Within r2SCAN meta-GGA, orthorhombic Al6Co in Cmcm, #63 is found to have a width of hyperbolic range of 0.00 eV and a mean interband ε2 from 800 to 2500 nm of 69.
InGa3BBi5 in R3m (on the lattice of InGa3BSb5) was studied in r2SCAN meta-GGA, where its lowest optical phonon at the zone centre (negative if imaginary) equals 11.08 cm⁻¹.
Within r2SCAN+rVV10, triclinic C28H26N4S4 in P-1, #2 is found to have a volume of 10.0 Å³ per atom. In experiments on it, the volume is 10.55 Å³/atom (133 K, diffraction).
orthorhombic Co3La4Ni in Pmm2, #25 was studied in r2SCAN meta-GGA, where its states at the Fermi level equals 0.67 per eV per atom.
Within r2SCAN+rVV10, MoSi2(001) [I4/mmm] on ZnGa2Se4(001) [I-4] is found to have a shortest distance across of 2.36 Å and an interface dipole of 0.0363 eV.
hexagonal Al5NiY3 in P-62m, #189 was studied in DFT-LDA, where its volume equals 19.1 Å³ per atom.
Migration of the O interstitial in silicon nitride (β-phase, -2 charge state) was studied in r2SCAN meta-GGA (remark: this method missed its lab check), where its migration barrier (along [0 0 1]) equals 0.56 eV.
Within r2SCAN with HSE06 band edges, C on Si's site in hexagonal WSi2 in P6222 (in the growth that favours it most) is found to have a formation energy with Fermi level at valence band top (charge -2) of 4.49 eV and a formation energy with Fermi level at valence band top (charge -4) of 4.96 eV.